First-principles data

| Crystal | Space group | System | Functional | Result | measured |
|---|---|---|---|---|---|
| LaSi2NbO8 | I-4m2 | - | DFT (PBEsol) | lowest optical phonon at the zone centre (negative if imaginary) 81.57 cm⁻¹; mean electronic relative permittivity 4.619; mean linear thermal expansion coefficient at 300 K 2.530 10⁻⁶/K; mean Grüneisen parameter at 300 K 0.563; heat capacity at constant pressure at 300 K 208.9 J/(mol K); entropy at 298.15 K 197.6 J/(mol K) | - |
| AuSr₂Sb | No. 225 | - | DFT-LDA | lowest optical phonon at the zone centre (negative if imaginary) 45.13 cm⁻¹; mean linear thermal expansion coefficient at 300 K 18.22 10⁻⁶/K; mean Grüneisen parameter at 300 K 1.824; heat capacity at constant pressure at 300 K 101.00 J/(mol K); entropy at 298.15 K 201.08 J/(mol K) | - |
| iron diarsenide (FeAs2) | No. 58 | at 2 GPa | PET-OMAD-S (machine-learned potential) | lowest optical phonon at the zone centre (negative if imaginary) 119.4 cm⁻¹; mean linear thermal expansion coefficient at 300 K 7.550 10⁻⁶/K; mean Grüneisen parameter at 300 K 1.330; heat capacity at constant pressure at 300 K 68.37 J/(mol K); entropy at 298.15 K 79.08 J/(mol K) | FeAs2 (Pnnm) at ambient pressure: heat capacity 17.8 cal/(mol K) (single crystal, 283 to 373 K, constant value given for the temperature range); FeAs2 (loellingite, Pnnm) at ambient pressure: standard entropy 80.06 J/(mol K) (298 K) |
| AuSrBaP | No. 216 | - | r2SCAN meta-GGA | lowest optical phonon at the zone centre (negative if imaginary) 68.59 cm⁻¹; mean linear thermal expansion coefficient at 300 K 17.95 10⁻⁶/K; mean Grüneisen parameter at 300 K 1.704; heat capacity at constant pressure at 300 K 100.24 J/(mol K); entropy at 298.15 K 189.28 J/(mol K) | - |
| ZrTi₂N₃ | No. 139 | - | DFT (PBEsol) | lowest optical phonon at the zone centre (negative if imaginary) 188.2 cm⁻¹; mean linear thermal expansion coefficient at 300 K 6.794 10⁻⁶/K; mean Grüneisen parameter at 300 K 1.808; heat capacity at constant pressure at 300 K 116.58 J/(mol K); entropy at 298.15 K 104.46 J/(mol K) | - |
| FeAsS | P21/c | - | DFT (PBEsol) | lowest optical phonon at the zone centre (negative if imaginary) 142.8 cm⁻¹; mean linear thermal expansion coefficient at 300 K 7.144 10⁻⁶/K; mean Grüneisen parameter at 300 K 1.398; heat capacity at constant pressure at 300 K 63.78 J/(mol K); entropy at 298.15 K 61.14 J/(mol K) | linear thermal expansion coefficient 10.3 10⁻⁶/K (300 to 673 K, in situ synchrotron X-ray diffraction), heat capacity 68.43 J/(mol K) (298.15 K, calorimetry from 5 K to above 600 K), standard entropy 68.5 J/(mol K) (arsenopyrite, 298 K) |
| Ba3BiO | Pm-3m | - | DFT (PBEsol) | lowest optical phonon at the zone centre (negative if imaginary) 66.24 cm⁻¹; mean linear thermal expansion coefficient at 300 K 16.23 10⁻⁶/K; mean Grüneisen parameter at 300 K 1.558; heat capacity at constant pressure at 300 K 125.65 J/(mol K); entropy at 298.15 K 237.85 J/(mol K) | - |
| Al₂MgGeN₄ | No. 121 | - | r2SCAN meta-GGA | lowest optical phonon at the zone centre (negative if imaginary) 294.0 cm⁻¹; mean linear thermal expansion coefficient at 300 K 3.266 10⁻⁶/K; mean Grüneisen parameter at 300 K 0.779; heat capacity at constant pressure at 300 K 127.52 J/(mol K); entropy at 298.15 K 94.24 J/(mol K) | - |
| TiNiSi-type PtTiGe | - | - | DFT (PBEsol) | lowest optical phonon at the zone centre (negative if imaginary) 60.75 cm⁻¹; mean linear thermal expansion coefficient at 300 K 9.164 10⁻⁶/K; mean Grüneisen parameter at 300 K 2.026; heat capacity at constant pressure at 300 K 71.82 J/(mol K); entropy at 298.15 K 97.44 J/(mol K) | - |
| barium calcium tungstate (Ba2CaWO6) | No. 87 | - | DFT (PBEsol) | lowest optical phonon at the zone centre (negative if imaginary) 40.68 cm⁻¹; mean linear thermal expansion coefficient at 300 K 10.47 10⁻⁶/K; thermal expansion coefficient across the c axis at 300 K 16.92 10⁻⁶/K; mean Grüneisen parameter at 300 K 1.662; heat capacity at constant pressure at 300 K 207.7 J/(mol K); entropy at 298.15 K 255.8 J/(mol K) | - |
| RhIrAl2 | Fm-3m | - | DFT-LDA | lowest optical phonon at the zone centre (negative if imaginary) 185.2 cm⁻¹; mean linear thermal expansion coefficient at 300 K 8.057 10⁻⁶/K; mean Grüneisen parameter at 300 K 2.055; heat capacity at constant pressure at 300 K 90.80 J/(mol K); entropy at 298.15 K 104.64 J/(mol K) | - |
| Ca2PtPd | Fm-3m | - | r2SCAN meta-GGA | lowest optical phonon at the zone centre (negative if imaginary) 69.40 cm⁻¹; mean linear thermal expansion coefficient at 300 K 16.57 10⁻⁶/K; mean Grüneisen parameter at 300 K 1.858; heat capacity at constant pressure at 300 K 99.44 J/(mol K); entropy at 298.15 K 169.64 J/(mol K) | - |
| ZrSn2SiO8 | Cmm2 | - | PET-OMAD-S (machine-learned potential) | lowest optical phonon at the zone centre (negative if imaginary) 102.9 cm⁻¹; mean linear thermal expansion coefficient at 300 K 4.147 10⁻⁶/K; mean Grüneisen parameter at 300 K 0.951; heat capacity at constant pressure at 300 K 219.4 J/(mol K); entropy at 298.15 K 198.5 J/(mol K) | - |
| Mo₃Ti | No. 225 | - | DFT (PBEsol) | lowest optical phonon at the zone centre (negative if imaginary) 208.9 cm⁻¹; mean linear thermal expansion coefficient at 300 K 5.869 10⁻⁶/K; mean Grüneisen parameter at 300 K 1.639; heat capacity at constant pressure at 300 K 94.60 J/(mol K); entropy at 298.15 K 111.36 J/(mol K) | - |
| LaRu2As2 | I4/mmm | - | DFT (PBEsol) | lowest optical phonon at the zone centre (negative if imaginary) 97.34 cm⁻¹; mean linear thermal expansion coefficient at 300 K 16.39 10⁻⁶/K; mean Grüneisen parameter at 300 K 2.291; heat capacity at constant pressure at 300 K 123.00 J/(mol K); entropy at 298.15 K 174.80 J/(mol K) | - |
| PdMoTi₂ | No. 225 | - | DFT (PBEsol) | lowest optical phonon at the zone centre (negative if imaginary) 197.2 cm⁻¹; mean linear thermal expansion coefficient at 300 K 7.804 10⁻⁶/K; mean Grüneisen parameter at 300 K 1.708; heat capacity at constant pressure at 300 K 94.84 J/(mol K); entropy at 298.15 K 115.20 J/(mol K) | - |
| LaNbO4 | P2/c | - | r2SCAN meta-GGA | lowest optical phonon at the zone centre (negative if imaginary) 112.4 cm⁻¹; mean linear thermal expansion coefficient at 300 K 7.460 10⁻⁶/K; mean Grüneisen parameter at 300 K 1.345; heat capacity at constant pressure at 300 K 117.66 J/(mol K); entropy at 298.15 K 121.32 J/(mol K) | LaNbO4 (fergusonite, C2/c): linear thermal expansion coefficient 17.3 10⁻⁶/K (298 to 773 K, undoped, from unit cell expansion, HT-XRD) |
| NbHf₃C₄ | No. 47 | - | PET-OMAD-S (machine-learned potential) | lowest optical phonon at the zone centre (negative if imaginary) 129.7 cm⁻¹; mean linear thermal expansion coefficient at 300 K 6.217 10⁻⁶/K; mean Grüneisen parameter at 300 K 1.740; heat capacity at constant pressure at 300 K 152.48 J/(mol K); entropy at 298.15 K 157.68 J/(mol K) | - |
| Lu3AlN | Pm-3m | - | DFT (PBEsol) | lowest optical phonon at the zone centre (negative if imaginary) 107.5 cm⁻¹; mean linear thermal expansion coefficient at 300 K 8.185 10⁻⁶/K; mean Grüneisen parameter at 300 K 1.325; heat capacity at constant pressure at 300 K 115.00 J/(mol K); entropy at 298.15 K 165.25 J/(mol K) | - |
| ordered Sn₀.₁₂₅Si₀.₈₇₅ | No. 25 | - | r2SCAN meta-GGA | lowest optical phonon at the zone centre (negative if imaginary) 87.68 cm⁻¹; mean linear thermal expansion coefficient at 300 K 3.280 10⁻⁶/K; mean Grüneisen parameter at 300 K 0.548; heat capacity at constant pressure at 300 K 20.50 J/(mol K); entropy at 298.15 K 21.49 J/(mol K) | - |
| AlB2-type scandium diboride (ScB2) | - | - | PET-OMAD-S (machine-learned potential) | lowest optical phonon at the zone centre (negative if imaginary) 414.2 cm⁻¹; mean linear thermal expansion coefficient at 300 K 5.268 10⁻⁶/K; thermal expansion coefficient across the c axis at 300 K 2.436 10⁻⁶/K; thermal expansion coefficient along the c axis at 300 K 10.93 10⁻⁶/K; mean Grüneisen parameter at 300 K 1.003; heat capacity at constant pressure at 300 K 49.35 J/(mol K) | linear thermal expansion coefficient 7.1 10⁻⁶/K (293 to 873 K, average over directions), linear thermal expansion coefficient 4.9 10⁻⁶/K (along c, 303 to 1373 K) |
| SrPt3O6 | Cmmm | - | r2SCAN meta-GGA | lowest optical phonon at the zone centre (negative if imaginary) 104.6 cm⁻¹; mean linear thermal expansion coefficient at 300 K 4.832 10⁻⁶/K; mean Grüneisen parameter at 300 K 1.141; heat capacity at constant pressure at 300 K 189.1 J/(mol K); entropy at 298.15 K 194.9 J/(mol K) | - |
| PdMoHf₂ | No. 225 | - | DFT-LDA | lowest optical phonon at the zone centre (negative if imaginary) 151.3 cm⁻¹; mean linear thermal expansion coefficient at 300 K 7.295 10⁻⁶/K; mean Grüneisen parameter at 300 K 1.756; heat capacity at constant pressure at 300 K 98.00 J/(mol K); entropy at 298.15 K 144.72 J/(mol K) | - |
| Al3Ga | Pm-3m | - | r2SCAN meta-GGA | lowest optical phonon at the zone centre (negative if imaginary) 129.9 cm⁻¹; mean linear thermal expansion coefficient at 300 K 21.37 10⁻⁶/K; mean Grüneisen parameter at 300 K 2.187; heat capacity at constant pressure at 300 K 97.68 J/(mol K); entropy at 298.15 K 123.40 J/(mol K) | - |
| LaPdBi | F-43m | - | DFT (PBEsol) | lowest optical phonon at the zone centre (negative if imaginary) 108.5 cm⁻¹; mean linear thermal expansion coefficient at 300 K 12.02 10⁻⁶/K; mean Grüneisen parameter at 300 K 1.914; heat capacity at constant pressure at 300 K 74.82 J/(mol K); entropy at 298.15 K 134.70 J/(mol K) | - |
| InAu₂ | No. 139 | - | r2SCAN meta-GGA | lowest optical phonon at the zone centre (negative if imaginary) 72.99 cm⁻¹; mean linear thermal expansion coefficient at 300 K 24.68 10⁻⁶/K; thermal expansion coefficient across the c axis at 300 K 29.80 10⁻⁶/K; thermal expansion coefficient along the c axis at 300 K 14.42 10⁻⁶/K; mean Grüneisen parameter at 300 K 3.160; heat capacity at constant pressure at 300 K 79.62 J/(mol K) | - |
| ScNiC2 | Amm2 | - | DFT (PBEsol) | lowest optical phonon at the zone centre (negative if imaginary) 221.9 cm⁻¹; mean linear thermal expansion coefficient at 300 K 8.150 10⁻⁶/K; mean Grüneisen parameter at 300 K 1.400; heat capacity at constant pressure at 300 K 74.52 J/(mol K); entropy at 298.15 K 70.84 J/(mol K) | - |
| InSc₂Mg | No. 225 | - | PET-OMAD-S (machine-learned potential) | lowest optical phonon at the zone centre (negative if imaginary) 157.1 cm⁻¹; mean linear thermal expansion coefficient at 300 K 15.87 10⁻⁶/K; mean Grüneisen parameter at 300 K 1.573; heat capacity at constant pressure at 300 K 96.24 J/(mol K); entropy at 298.15 K 137.92 J/(mol K) | - |
| SnCa₃Se₄ | No. 65 | - | r2SCAN meta-GGA | lowest optical phonon at the zone centre (negative if imaginary) 55.56 cm⁻¹; mean linear thermal expansion coefficient at 300 K 16.37 10⁻⁶/K; mean Grüneisen parameter at 300 K 1.720; heat capacity at constant pressure at 300 K 196.96 J/(mol K); entropy at 298.15 K 305.20 J/(mol K) | - |
| ScS | P63/mmc | - | r2SCAN meta-GGA | lowest optical phonon at the zone centre (negative if imaginary) 209.0 cm⁻¹; mean linear thermal expansion coefficient at 300 K 10.53 10⁻⁶/K; thermal expansion coefficient across the c axis at 300 K 10.80 10⁻⁶/K; thermal expansion coefficient along the c axis at 300 K 9.994 10⁻⁶/K; mean Grüneisen parameter at 300 K 1.552; heat capacity at constant pressure at 300 K 46.14 J/(mol K) | - |
| Ca₂PI | No. 166 | - | PET-OMAD-S (machine-learned potential) | lowest optical phonon at the zone centre (negative if imaginary) 68.02 cm⁻¹; mean linear thermal expansion coefficient at 300 K 23.26 10⁻⁶/K; thermal expansion coefficient across the c axis at 300 K 10.19 10⁻⁶/K; thermal expansion coefficient along the c axis at 300 K 49.39 10⁻⁶/K; mean Grüneisen parameter at 300 K 1.695; heat capacity at constant pressure at 300 K 97.80 J/(mol K) | - |
| RuAl2 | Fddd | - | DFT (PBEsol) | lowest optical phonon at the zone centre (negative if imaginary) 133.1 cm⁻¹; mean linear thermal expansion coefficient at 300 K 8.051 10⁻⁶/K; mean Grüneisen parameter at 300 K 1.670; heat capacity at constant pressure at 300 K 65.04 J/(mol K); entropy at 298.15 K 65.34 J/(mol K) | heat capacity 62.01 J/(mol K) (orthorhombic TiSi2 type, ceramic, 300 K, laser flash) |